First-principles data

formula & space group & case & method & remark & result & experiment \\
\hline
BaCuTe2O7 & Ama2 & - & r²SCAN & - & elastic constant (C11) 253 GPa; elastic constant (C12) 58.4 GPa; elastic constant (C13) 63.7 GPa; elastic constant (C22) 96.4 GPa; elastic constant (C23) 30.8 GPa; elastic constant (C33) 259 GPa & - \\
AgHf(BO3)2 & C2/c & - & r²SCAN & - & field gradient Vzz (Ag) 6.32 ×10²¹ V/m²; field gradient's asymmetry (Ag) 0.03; field gradient Vzz (Hf) 26.1 ×10²¹ V/m²; field gradient's asymmetry (Hf) 0.16; quadrupole coupling size (Hf) 2124 MHz; highest NQR line (Hf) 454 MHz & - \\
Sr4Ir6O19 & I23 & - & r²SCAN & - & elastic constant (C11) 214 GPa; elastic constant (C12) 60.5 GPa; elastic constant (C44) 21.7 GPa & - \\
tungstenite (tungsten disulphide) & P63/mmc & - & r²SCAN+rVV10 & - & calculated least direct gap 1.90 eV & smallest direct gap 1.97 eV (spectroscopic ellipsometry) \\
B2 TiZn & Pm-3m & (221) surface & r²SCAN & - & work function 3.91 eV & - \\
y-yttrium pyrosilicate & - & V_{O}, Wyckoff 4f, x = 0.33, y = 0.08, z = 0.59, most favourable chemical potentials for this defect & r²SCAN with HSE06 band edges & further charges may be stable & formation energy with Fermi level at valence band top (charge +2) -5.27 eV; formation energy with Fermi level at valence band top (charge +1) -1.66 eV; formation energy with Fermi level at valence band top (charge 0) 1.46 eV; formation energy with Fermi level at valence band top (charge -1) 7.66 eV & - \\
B2PSb & R3m & - & HSE & - & calculated band gap 0.95 eV & - \\
Er2HfS5 & Pnma & Cl on S's site, site 8d at 0.1 0.04 0.66, in the growth that favours it most & r²SCAN with HSE06 band edges & - & formation energy with Fermi level in mid gap -0.09 eV & - \\
CoPdO3 & R-3 & - & LDA & - & density of states within about 0.4 eV of the Fermi level 0.675 states/eV per atom & - \\
K2InBiCl6 & R3 & +1.12% [11-20]/[0001] shear strain & DD-r²SCANH & - & calculated band gap 4.16 eV & - \\
CsAg2InCl6 & R3 & - & r²SCAN+rVV10 shifted to the HSE06 gap & - & onset of direct absorption at 1 per μm 3.76 eV; calculated onset above band gap 0.69 eV; onset of direct absorption at 10 per μm 4.56 eV; direct absorption at 589 nm 0.00 per μm; efficiency of an ideal solar cell 0.5 μm thick by direct absorption 0.8 % & - \\
Sc2Rh4Pd2B & I4/mmm & - & r²SCAN & - & interband ε2 (0.5 eV) 56; interband ε2 (0.75 eV) 40; interband ε2 (1 eV) 24; interband ε2 (1.25 eV) 20; interband ε2 (1.5 eV) 17; interband ε2 (2 eV) 28 & - \\
Nb3V & Cmcm & - & r²SCAN & - & field gradient Vzz (V) 1.09 ×10²¹ V/m²; field gradient's asymmetry (V) 0.60; quadrupole coupling size (V) 1.37 MHz; highest NQR line (V) 0.282 MHz & - \\
nickel digermanide (NiGe2) & C2/m & - & r²SCAN & - & permittivity at 633 nm (ε1) -1.9; permittivity at 633 nm (ε2) 34 & - \\
In2SnGeTe4 & P2/m & Bi_{Te} (next to 2 Ge, 3 In and 1 Sn), doped with 12.5% bismuth & r²SCAN & - & density of states within about 0.4 eV of the Fermi level 0.394 states/eV per atom & - \\
Y5Ir & C2/m & - & r²SCAN & metallic, and in good metals electrons carry most of the heat & bulk over shear modulus 1.63; longitudinal sound speed 3.82 km/s; transverse sound speed 2.22 km/s; mean sound speed 2.46 km/s; Debye temperature 238 K; minimum lattice thermal conductivity 0.49 W/(m K) & - \\